DFT results

Ag$_2$MgSiS$_2$Se$_2$ (space group C2) by HSE06 => calculated smallest direct gap 2.298 eV
LuSi2TaO8 (space group I-4m2) by SG4 => calculated smallest direct gap 3.718 eV
HfZrSeS$_5$ (space group Pm) by r²SCAN+D3(BJ) => calculated smallest direct gap 1.387 eV
GaAl3AsSb3 (space group R3m), -1.5% uniaxial strain along [1-100] by AM05 => calculated smallest direct gap 0.172 eV
MgCdZn2S4 (space group I-42m), +2.25% biaxial strain in the (001) plane, other dimensions held by TASK => calculated smallest direct gap 3.562 eV
CaPbF6 (space group R-3) by MN12-SX => calculated smallest direct gap 5.218 eV
CsO$_3$I (space group R3m) by HSE06 (remark: doubtful: two programs disagree under PBEsol) => calculated smallest direct gap 4.562 eV; vs observed: band gap 4.2 eV (powder)
AgCuAl2Te4 (space group I-42m) by PBEsol+D3(BJ) => calculated smallest direct gap 0.710 eV